Calculated properties

Calculations on tetragonal Fe<sub>8</sub>Co<sub>3</sub>ZnO<sub>16</sub> (space group No. 115) with r2SCAN+U yield a density of states effective mass for electrons of 1.5 mₑ, an effective DOS N<sub>c</sub> (T = 300 K) of 4.5e+19 cm^-3, a separation between the lowest conduction band and the next one of the same spin of 0.00 eV, a separation between E<sub>c</sub>↑ and E<sub>c</sub>↓ of 2.16 eV, a hole mass of 1.9 mₑ and a hole density-of-states effective mass of 1.8 mₑ.
Calculations on tetragonal CdTi<sub>2</sub> (space group No. 139) (constrained to the Ti<sub>2</sub>Zn lattice) with PBEsol yield a DOS within ~0.2 eV of E<sub>F</sub> of 0.974 states/eV per atom and a ⟨v<sub>F</sub>⟩ of 2.667 10⁵ m/s.
Calculations on trigonal Rh<sub>20</sub>La<sub>6</sub>P<sub>13</sub> (space group No. 147) with r2SCAN yield a ΔH<sub>f</sub> of -1.13 eV per atom.
With r2SCAN+rVV10, we obtain for trigonal Rb₂FrI₃ (space group P-3m1) a volume per atom of 52.1 Å³ per atom.
Calculations on monoclinic SiP<sub>4</sub>H<sub>8</sub> (space group No. 14) with r2SCAN+rVV10 yield a m*<sub>h</sub>,b of 1.8 mₑ, a hole eff. mass (2° from a) of 4.1 mₑ and a hole mass 2° off the ab-plane normal of 15 mₑ.
Calculations on tetragonal TiZrGe<sub>2</sub>Sb<sub>2</sub> (space group No. 99) with r2SCAN yield a bulk resistivity times mean free path along the axis where the product is largest of 55.1 ×10⁻¹⁶ Ω m².
With r2SCAN, we obtain for SrAg(SO4)2 (space group P-1) (at 300 K) a median speed of heat-carrying phonons along the lowest-κ direction of 1.3 km s⁻¹ and a τ<sub>median</sub> of heat carriers along the axis of smallest κ of 2.7 ps.
Calculations on ScZn2In (space group P4/mmm) with r2SCAN yield an optical absorption per unit volume of a small spherical particle in water between 400 and 700 nm of 16 μm²/μm³ and an optical absorption per unit volume of a small spherical particle in water between 700 and 1350 nm of 6.2 μm²/μm³.
Calculations on In on Ag's site in Ag2InGaTe4 (space group I-4) (site 2a at 0 0 0, in the growth that favours it most) with r2SCAN+rVV10 with HSE06 band edges yield a formation energy (charge +2, Fermi level at VBM) of -0.24 eV, a formation energy (charge +1, Fermi level at VBM) of 0.69 eV, a formation energy (charge 0, Fermi level at VBM) of 1.38 eV, a formation energy (charge -1, Fermi level at VBM) of 3.19 eV and a formation energy (charge -2, Fermi level at VBM) of 4.45 eV.
With r2SCAN, we obtain for a (101) slab of tetragonal Ni<sub>2</sub>MgO<sub>4</sub> (space group No. 88) (terminated by a half-occupied layer of Ni, with Mg beneath) an outward shift δz of outer Ni atoms with respect to mid-slab of -0.07 angstrom.
Calculations on non-crystalline Te<sub>0.41</sub>S<sub>0.36</sub>Ge<sub>0.23</sub> with r2SCAN (remark: a learned potential made the glass) yield a static dielectric constant of 14.416.
With GW (G0W0@HSE06), we obtain for orthorhombic Mg<sub>4</sub>SSe<sub>2</sub>Te (space group No. 39) a median energy of optical transitions of 7.544 eV.
With SevenNet-0+D3(BJ) (machine-learned potential), we obtain for CO2 (space group P42/mnm) a volume per atom of 14.4 Å³ per atom. When CO2 (Pa-3) is measured, the volume is 14.82 Å³/atom (150 K, diffraction).
Calculations on Y3IrO6 (space group R-3) with r2SCAN yield a ΔH<sub>f</sub> of -3.05 eV per atom.
Calculations on Pd3SnTe (space group Pmmn) with r2SCAN+rVV10 yield an intensity reflection coefficient at 450 nm of 50 %, an intensity reflection coefficient at 550 nm of 62 %, an intensity reflection coefficient at 633 nm of 66 % and an intensity reflection coefficient at 650 nm of 66 %.
Calculations on Na2MgH4 (space group I4/mmm) with HSE06 yield a calculated E<sub>g</sub> (direct) of 5.09 eV.
Calculations on rhombohedral Ru<sub>3</sub>Hf<sub>2</sub>Sb<sub>2</sub> (space group No. 160) with r2SCAN yield an rms displacement of Hf along c at 298 K of 0.059 angstrom, a 298 K rms displacement ⟨u_⊥c²⟩^(1/2) of hafnium atoms of 0.059 angstrom, an rms displacement of Ru along c at 298 K of 0.057 angstrom, a 298 K rms displacement ⟨u_⊥c²⟩^(1/2) of ruthenium atoms of 0.057 angstrom, an rms displacement of Sb along c at 298 K of 0.061 angstrom and a 298 K rms displacement ⟨u_⊥c²⟩^(1/2) of antimony atoms of 0.060 angstrom.
With r2SCAN, we obtain for rhombohedral Ni<sub>3</sub>Mg<sub>2</sub>Sb (space group No. 166) a nickel 3d density of states at the Fermi energy per eV per nickel atom of 0.57, an antimony 5s density of states at the Fermi energy per eV per antimony atom of 0.072 and an antimony 5p density of states at the Fermi energy per eV per antimony atom of 0.35.
Calculations on monoclinic Ca<sub>7</sub>Sr<sub>2</sub>Ba<sub>3</sub> (space group No. 10) with r2SCAN yield a magnetization of 0.019 T and a spin polarization at the Fermi level of 15 %.
Calculations on tetragonal KCsH<sub>2</sub>Cl<sub>4</sub> (space group No. 97) with LDA yield a C13 of 14.35 GPa, a C33 of 26.03 GPa, a C44 of 6.29 GPa and a ν<sub>VRH</sub> of 0.364.
With r2SCAN, we obtain for orthorhombic GaFe<sub>5</sub> (space group No. 65) a net magnetic moment μ of 2.19 μB/atom.
With r2SCAN, we obtain for TbSnGe (space group Cmcm) a bulk resistivity times mean free path along the axis where the product is largest of 31.3 ×10⁻¹⁶ Ω m².
With r2SCAN + SOC, we obtain for mobile holes (h⁺) in monoclinic Ga<sub>2</sub>SrO<sub>4</sub> (space group No. 14) (remark: The holes are so heavy that they may hop rather than move in bands, which the calculation assumes) a max. power factor/τ (T = 300 K) of 2.9 ×10¹⁰ W/(m K² s), a max. power factor/τ (T = 600 K) of 4.2 ×10¹⁰ W/(m K² s) and a max. power factor/τ (T = 900 K) of 4.2 ×10¹⁰ W/(m K² s).
Calculations on trigonal InGaAsBi (space group No. 156) with WC yield a lowest ω<sub>opt</sub>(Γ) (< 0 if imaginary) of 29.47 cm^-1.